Computed values

Within r2SCAN meta-GGA, YbMn2Si2 (I4/mmm) is found to have a volume of 16.7 Å³ per atom. Within DFT (PBEsol), Ca2N (R-3m) (at 3 GPa) is found to have a volume of 21.5 Å³ per atom. In the lab, Ca2N (R-3m) at ambient pressure shows a volume of 24.02 Å³/atom (298 K, diffraction).